r2SCAN+U gives RbCu2SnF8 in P-1, #2 an energy above hull of 103 meV/atom, a states at Fermi level of 0.28 per eV per atom, an unenhanced Sommerfeld coefficient of 7.9 mJ/(mol K²), a density of 4.29 g/cm³ and a formation energy with spin-orbit coupling of -2.298 eV/atom.

DFT-r2SCAN gives TbPt2Si2 in I4/mmm, #139 an isochoric heat capacity (50 K) of 48.5 J/(mol K), an isochoric heat capacity (100 K) of 77.5 J/(mol K), an isochoric heat capacity (200 K) of 105.0 J/(mol K), an isochoric heat capacity (298 K) of 114.5 J/(mol K), an isochoric heat capacity (600 K) of 122.0 J/(mol K) and an isochoric heat capacity (1000 K) of 123.5 J/(mol K).

DFT-r2SCAN gives DyMo6S8 Chevrel phase an energy above hull of 0.0 meV/atom, a states at Fermi level of 0.37 per eV per atom, an unenhanced Sommerfeld coefficient of 13.2 mJ/(mol K²) and a density of 6.07 g/cm³.

DFT-r2SCAN predicts that CoNi5 in Amm2 has an energy above hull of 36 meV/atom, a cohesive energy of 4.64 eV/atom, a states at Fermi level of 1.29 per eV per atom, an unenhanced Sommerfeld coefficient of 18.18 mJ/(mol K²) and a density of 9.25 g/cm³.

DFT-r2SCAN predicts that SrZnAs2 in Pnma has an energy above hull of 23 meV/atom, a cohesive energy of 3.09 eV/atom, a states at Fermi level of 0.06 per eV per atom, an unenhanced Sommerfeld coefficient of 0.56 mJ/(mol K²) and a density of 5.44 g/cm³.

DFT-r2SCAN gives CaLa2F8 in C2/m, #12 a vibrational entropy (50 K) of 21 J/(mol K), a vibrational entropy (100 K) of 78 J/(mol K), a vibrational entropy (200 K) of 197 J/(mol K), a vibrational entropy (298 K) of 288 J/(mol K), a vibrational entropy (600 K) of 469 J/(mol K) and a vibrational entropy (1000 K) of 606 J/(mol K).

PBEsol+DMFT gives TiZr2Al in I4/mmm an electronic heat capacity coefficient γ of 9.412 mJ/(mol K²).

r2SCAN+rVV10 predicts that AuSb4Te7 in P-3m1 has an energy above hull of 22 meV/atom, a cohesive energy of 2.81 eV/atom, a states at Fermi level of 0.29 per eV per atom, an unenhanced Sommerfeld coefficient of 8.0 mJ/(mol K²), a density of 7.05 g/cm³ and a formation energy with spin-orbit coupling of -0.087 eV/atom.

DFT-r2SCAN gives IrGa4Al in I4/mcm an energy above hull of 20 meV/atom, a cohesive energy of 4.03 eV/atom, a states at Fermi level of 0.39 per eV per atom, an unenhanced Sommerfeld coefficient of 5.46 mJ/(mol K²), a density of 8.30 g/cm³ and a formation energy with spin-orbit coupling of -0.340 eV/atom.

DFT-r2SCAN gives Zr2Si (dizirconium silicide) in I4/mcm, #140 a vibrational entropy (50 K) of 3.9 J/(mol K), a vibrational entropy (100 K) of 20.7 J/(mol K), a vibrational entropy (200 K) of 56.1 J/(mol K), a vibrational entropy (298 K) of 81.9 J/(mol K), a vibrational entropy (600 K) of 131.7 J/(mol K) and a vibrational entropy (1000 K) of 169.2 J/(mol K).

r2SCAN+rVV10 predicts that Mg3HgTe4 in P-43m, #215 has a bulk modulus at 300 K of 39 GPa, a heat capacity at constant pressure at 300 K of 189.6 J/(mol K) and a specific heat at 300 K of 0.242 J/(g K).

DFT-PBEsol predicts that chalcopyrite copper gallium diselenide (CuGaSe2) has a mean linear thermal expansion coefficient at 300 K of 7.840 10⁻⁶/K, a mean Grüneisen parameter at 300 K of 0.908, a heat capacity at constant pressure at 300 K of 95.00 J/(mol K) and an entropy at 298.15 K of 144.88 J/(mol K). In the lab, CuGaSe2 (I-42d) shows a linear thermal expansion coefficient of 13.1 10⁻⁶/K (in the basal plane, 295 K).

DFT-r2SCAN gives ScPtSi in Pnma an isochoric heat capacity (50 K) of 18.0 J/(mol K), an isochoric heat capacity (100 K) of 41.1 J/(mol K), an isochoric heat capacity (200 K) of 61.5 J/(mol K), an isochoric heat capacity (298 K) of 68.1 J/(mol K), an isochoric heat capacity (600 K) of 73.2 J/(mol K) and an isochoric heat capacity (1000 K) of 74.1 J/(mol K).

DFT-r2SCAN predicts that Ba8Zn2Ga in C2/m, #12 has an energy above hull of 46 meV/atom, a cohesive energy of 2.13 eV/atom, a states at Fermi level of 0.94 per eV per atom, an unenhanced Sommerfeld coefficient of 24.3 mJ/(mol K²) and a density of 4.39 g/cm³.

DFT-r2SCAN predicts that BaAuIn2Ga in I4mm, #107 has an energy above hull of 0.0 meV/atom, a cohesive energy of 3.24 eV/atom, a states at Fermi level of 0.37 per eV per atom, an unenhanced Sommerfeld coefficient of 4.35 mJ/(mol K²), a density of 8.15 g/cm³ and a formation energy with spin-orbit coupling of -0.631 eV/atom.

PBEsol+DMFT predicts that rhombohedral LaNiO3 (uniaxial strain ∥ [1-100]: +1.2%) has an electronic heat capacity coefficient γ of 9.025 mJ/(mol K²). As measured, LaNiO3 (R-3c) has a Sommerfeld coefficient of 11.7 mJ/(mol K²) (on a single crystal).